Calculated properties

Crystal, Symmetry, Case, observed, Functional, Result
L12 Cu3Zn, -, "Li_Cu center, 1/24 substitution", -, DFT (r2SCAN), lattice parameter along the a axis 3.633 Å; mean dopant–neighbour distance over the 12 closest atoms 2.580 Å; ΔV_atom/V_atom 0.213 %
312 MAX phase Ti3GeC2, -, -, "a = 3.07, c = 17.76 Å", PBE0, lattice parameter along the a axis 3.068 Å; unit-cell edge length c 17.765 Å
ZnAl2Se4, I-4, -, "a = 5.503, c = 10.9 Å (defect chalcopyrite, 298 K), density = 4.37 g/cm³ (chalcopyrite type)", DFT (PBEsol), lattice parameter along the a axis 5.519 Å; unit-cell edge length c 10.83 Å; crystallographic density Dx 4.380 g/cm³; mean distance to the closest neighbouring atom 2.414 Å; mean interatomic distance between aluminum and its 4 nearest neighbouring atoms 2.407 Å
L10 CoPt, -, "biaxial ε∥ = -0.75%, (001) plane", "unstrained CoPt (P4/mmm): a = 2.691, c = 3.684 Å (diffraction); unstrained CoPt (phase not stated): density = 15.74 g/cm³ (annealed, partially ordered)", DFT (PBEsol), lattice parameter along the a axis 2.635 Å; unit-cell edge length c 3.695 Å; crystallographic density Dx 16.44 g/cm³; mean distance to the closest neighbouring atom 2.624 Å; shortest Pt–neighbor distance in the first coordination shell 2.624 Å; first-shell Pt bond distance (max.) 2.635 Å
FeAl, Pm-3m, "biaxial ε∥ = -0.8%, (111) plane", "unstrained FeAl (B2, Pm-3m): a = 2.91 Å; unstrained FeAl (Pm-3m): density = 5.56 g/cm³", DFT (PBEsol), lattice parameter along the a axis 2.834 Å; crystallographic density Dx 6.045 g/cm³; mean distance to the closest neighbouring atom 2.448 Å; shortest Al–neighbor distance in the first coordination shell 2.448 Å; first-shell Al bond distance (max.) 2.473 Å; ε⊥ (normal to the (111) plane) 0.372 %
Eu4Sb2O, I4/mmm, "biaxial ε∥ = +2.4%, (001) plane", "unstrained Eu4Sb2O (I4/mmm): a = 4.919, c = 17.124 Å", DFT (PBEsol), lattice parameter along the a axis 4.880 Å; unit-cell edge length c 16.27 Å; crystallographic density Dx 7.437 g/cm³; mean distance to the closest neighbouring atom 2.729 Å; shortest O–neighbor distance in the first coordination shell 2.440 Å; first-shell O bond distance (max.) 2.440 Å
Cs2Cd3Te4, Ibam, -, "a = 6.667, b = 13.01, c = 15.39 Å (diffraction, on the paper's own axes)", r2SCAN+rVV10, lattice parameter along the a axis 6.716 Å; lattice parameter b 13.124 Å; unit-cell edge length c 15.493 Å
ZrO3, Cmcm, at p = 4.5 GPa, -, r2SCAN+D3(BJ), lattice parameter along the a axis 3.971 Å; lattice parameter b 13.84 Å; unit-cell edge length c 3.264 Å; crystallographic density Dx 5.156 g/cm³; mean distance to the closest neighbouring atom 1.822 Å; mean radius of the first coordination shell around the oxygen site 1.954 Å
YVO4, Cmcm, -, -, DFT (r2SCAN), lattice parameter along the a axis 5.781 Å; lattice parameter b 8.640 Å; unit-cell edge length c 7.164 Å
Ru2TiSi, Fm-3m, -, "a = 5.96 Å (L2_1, powder, XRD Rietveld refinement)", revPBE+D3, lattice parameter along the a axis 5.902 Å
SrLaGa2, P-1, "Cd_Ga center (8-fold site), 1/16 substitution", -, DFT (r2SCAN), lattice parameter along the a axis 4.409 Å; lattice parameter b 6.364 Å; unit-cell edge length c 9.086 Å; mean dopant–neighbour distance over the 2 closest atoms 2.855 Å; ΔV_atom/V_atom 0.800 %
Sr2Rh4Sn3Bi, P-4m2, -, -, DFT (r2SCAN), lattice parameter along the a axis 4.615 Å; unit-cell edge length c 10.65 Å